Laboratory data

When SrFe4As12 (Im-3, 34 atoms per cell, polycrystal, powder X-ray diffraction) is measured, the unit-cell volume is 582.4 Å³, or 17.13 Å³ per atom. When AgC6O2N3H8 (P21, 40 atoms per cell, 296 K, diffraction) is measured, the unit-cell volume is 384.9 Å³, or 9.62 Å³ per atom.